Calculations on rhombohedral HgAlSbTe (space group R3m) with PET-OMAD-S+D3(BJ) (machine-learned potential) yield a compression modulus of 50 GPa. Calculations on triclinic C14H14BrFO (space group P1) with r2SCAN+rVV10 yield a compression modulus of 13 GPa. With r²SCAN, we obtain for cubic NdIrSi (space group P213) a compression modulus of 130 GPa. Calculations on monoclinic Ba2CaMnO6 (space group C2/c) with r2SCAN+U yield a compression modulus of 113 GPa. With MACE-MPA-0 (machine-learned potential), we obtain for tetragonal TaZnGa2 (space group P4/mmm) a compression modulus of 147 GPa. Calculations on tetragonal K4Cd4As2BiSb (space group I4mm) with GGA-PBEsol yield a compression modulus of 25 GPa. With r²SCAN, we obtain for monoclinic Lu2MgSiO6 (space group P21/c) a compression modulus of 202 GPa. With r2SCAN+U, we obtain for Na2UF6 (space group Immm) a compression modulus of 52 GPa. Calculations on tetragonal Hf2MnCo5B2 (space group P4/mbm) with r²SCAN yield a compression modulus of 215 GPa. With r²SCAN, we obtain for hexagonal Ni5Ge3 (space group P63/mcm) a compression modulus of 146 GPa. With SevenNet-0 (machine-learned potential), we obtain for orthorhombic Pt5IrGe2Si (space group Amm2) (remark: doubtful: it relaxed to a cell whose proportions differ from the given one's by over 8%) a compression modulus of 166 GPa. Calculations on triclinic Rb2As2Cl3F5 (space group P1) with r²SCAN yield a compression modulus of 11 GPa. Calculations on monoclinic MnTeO4 (space group P21/c) with r2SCAN+U yield a compression modulus of 146 GPa. With GGA-PBEsol, we obtain for cubic TiAg2In (space group Fm-3m) a compression modulus of 120 GPa. With r²SCAN, we obtain for LiBiO3 (space group R-3) a compression modulus of 68 GPa. With HSE, we obtain for trigonal Pd2Tl3 (space group P-3m1) a compression modulus of 70 GPa. With GGA-PBEsol, we obtain for tetragonal LaCa4Mg (space group P4/mmm) a compression modulus of 21 GPa. Calculations on tetragonal MnFe3Ir12 (space group P4/mmm) with r²SCAN yield a compression modulus of 301 GPa. With r²SCAN, we obtain for AgCu3F6 (space group C2/m) a compression modulus of 71 GPa. Calculations on tetragonal Mn2SiO6 (space group P42/mnm) with r2SCAN+U yield a compression modulus of 268 GPa. With r2SCAN+D3, we obtain for Cs2HgCl4 (space group Pnma) a compression modulus of 12 GPa. Calculations on perovskite SrIrO3 with r²SCAN yield a compression modulus of 189 GPa. Experimentally, it has a bulk modulus of 187.1 GPa. Calculations on Ca3NdTbTe3Se2 (space group R3m) with r²SCAN yield a compression modulus of 52 GPa. With r2SCAN+rVV10, we obtain for orthorhombic LaI3 (lanthanum iodide) (space group Cmcm) a compression modulus of 20 GPa.